First-principles data

| compound | space group | case | theory | result | experimental value |
|---|---|---|---|---|---|
| orthorhombic B2Ca3O6 | Pnnm | - | r2SCAN meta-GGA | strongest infrared line 1248 cm-1; strongest infrared line's intensity 2302 km/mol; total infrared intensity 7924 km/mol; highest polar longitudinal frequency 1369 cm-1 | - |
| Pd6BiAs | R-3m | +1.5% uniaxial strain along [0001] | r2SCAN meta-GGA | density of states within about 0.2 eV of the Fermi level 0.611 states/eV per atom; energy relative to the unstrained cell 1.730 meV/atom; uniaxial stress, positive in tension 2.181 GPa | - |
| orthorhombic GaO4P | C2221 | - | PBE0 | volume 14.8 Å³/atom | volume 13.89 Å³/atom (diffraction) |
| trigonal C3Nb4Ta2 | P3m1 | - | DFT (PBEsol) | lowest optical phonon at the zone centre (negative if imaginary) 57.19 cm⁻¹; resistivity from phonons at 300 K (in the basal plane) 28.98 μΩ cm; resistivity from phonons at 300 K (along c) 26.21 μΩ cm; electron-phonon coupling constant λ 0.289; electrons' mean free path at 300 K 11.22 nm | - |
| monoclinic N6NpSc5 | C2/m | - | r2SCAN meta-GGA | sizes of spin moments (with spin-orbit coupling, Np) 2.29 μB | - |
| hexagonal C3GaZr4 | P63/mmc | - | r2SCAN meta-GGA | colour CIELAB (L*) 74; colour CIELAB (a*) -1; colour CIELAB (b*) 4; colour CIELAB (C*) 4 | - |
| Ti2Mo5Co | Pmmm | +3% uniaxial strain along [100] | HSE06 hybrid DFT | density of states within about 0.2 eV of the Fermi level 0.557 states/eV per atom; spin polarisation near the Fermi level 19.87 %; largest spin moment on one atom 1.817 μB | - |
| trigonal AsGePSi | P3m1 | - | r2SCAN+rVV10 | electrons per atom (filled shells, Ge 4s) 1.3; band centre from the valence band top (filled shells, Ge 4s) -9.88 eV; electrons per atom (filled shells, Ge 4p) 2.6; electrons per atom (filled shells, Si 3p) 2.5; electrons per atom (filled shells, As 4s) 1.7; band centre from the valence band top (filled shells, As 4s) -10.85 eV | - |
| monoclinic BrF5K6 | C2/m | - | r2SCAN meta-GGA | energy above hull 63 meV/atom; cohesive energy 3.61 eV/atom; density 2.62 g/cm³ | - |
| BiScTeO6 | P-31c | - | GW (G₀W₀@r2SCAN) | theoretical band gap 4.05 eV | - |
| tetragonal CoNiScSi3(114) surface | I4/mmm | treated as non-magnetic | r2SCAN meta-GGA | surface energy 1.76 J/m2 | - |
| monoclinic Br5Ce4Mn | C2/m | - | r2SCAN+rVV10 | electron density of states mass 5.4 m_e; effective density of conduction states at 300 K 3.1e+20 per cm³; distance to the next conduction band of its spin 0.02 eV; hole mass 7.1 m_e; hole density of states mass 7.6 m_e; effective density of valence states at 300 K 5.2e+20 per cm³ | - |